Computed values

Formula, Space group, Case, measured, Functional, Remark, Result
LiAg₃Te₂, P2₁, -, -, DFT-PBE, -, net magnetic moment μ 0.00 μB/atom
Li₂GeO₃, Cc, -, Li2GeO3 (Cmc21): volume = 10.66 Å³/atom (diffraction), DFT-r2SCAN, -, volume 10.5 Å3/atom
Mn(NH₃)Te, P2₁/m, -, -, r2SCAN+rVV10, -, maximum local magnetic moment 3.91 μ_B; magnetization 0.00 T; energy change from FM to the most stable non-FM ordering -171.5 meV per magnetic atom
B2 CoAl, Pm-3m, +1% uniaxial strain along [001], unstrained CoAl (Pm-3m): resistivity = 14 μΩ cm (295 K); unstrained CoAl (Pm-3m): resistivity = 16.6 μΩ cm, DFT-PBEsol, -, phonon-induced electrical resistivity parallel to the basal plane at 300 K 3.990 micro-ohm cm; c-axis resistivity due to electron-phonon scattering at 300 K 3.831 micro-ohm cm; dimensionless electron–phonon coupling λel-ph 0.066; electronic mean free path ℓ at 300 K 62.03 nm
Rb₂WF₄Cl₂, P4/mmm, on the lattice of K2WF4Cl2, -, DFT-PBEsol, -, N(E) within ~0.2 eV of EF 0.894 states/eV per atom
KSbTe2, R-3m, "temperature: 600, carriers: holes, doping: 19", -, DFT-r2SCAN, -, DP constant for holes 2.2 eV; ion-clamped dielectric constant passed to AMSET 11.8
Mg₂PtO₄, Pbam, -, -, DFT-r2SCAN, -, volume 10.2 Å3/atom
La₂Y₂OsI₄, C2/c, -, -, DFT-r2SCAN, -, computed Eg 0.50 eV
Cd3STe2, I-4m2, -, -, DFT-PBEsol, -, shear modulus (VRH average) 14.68 GPa; Hill-averaged Young's modulus 39.88 GPa; stiffness matrix element C11 72.84 GPa; stiffness matrix element C12 29.09 GPa; stiffness matrix element C13 40.80 GPa
alpha-RuP₄, -, -, -, DFT-PBE, -, net magnetic moment μ 0.00 μB/atom
GaAlP₂, P-4m2, -, -, AM05, doubtful, conduction-band effective mass 0.34 m_e
TlBiP₂S₆, P2₁, -, -, DFT-r2SCAN, -, crystallographic density Dx 4.44 g/cm³; formation energy with respect to competing phases -11 meV/atom; cohesive energy (E_coh) 3.32 eV atom⁻¹
ZnTe, -, -0.8% biaxial strain in the (001) plane, "unstrained ZnTe (zinc blende, F-43m): hole mobility = 100 cm²/(V s) (approximate); unstrained ZnTe (zincblende, F-43m): electron mobility = 340 cm²/(V s) (300 K)", PBEsol on HSE06 bands + SOC, -, "isotropic average of the electron mobility at T = 300 K 1448 cm²/(V s); average electron mobility in the strained plane at 300 K 1450 cm²/(V s); 300 K electron mobility, perpendicular to the plane of strain 1444 cm²/(V s); directionally averaged hole mobility at 300 K 192.7 cm²/(V s); hole mobility at 300 K averaged over directions in the strained plane 205.3 cm²/(V s); hole mobility μ⊥ at 300 K (perpendicular to the strain plane) 167.4 cm²/(V s)"
LiCuCl2, C2/m, -, -, r2SCAN+rVV10, -, net magnetic moment μ 0.00 μB/atom
Zr₃Cd (102), P4/mmm, -, -, DFT-r2SCAN, -, E_surf 1.56 J m-2
AgSn₅Sb₃P, R3m, -, -, r2SCAN+rVV10, -, computed Eg 0.00 eV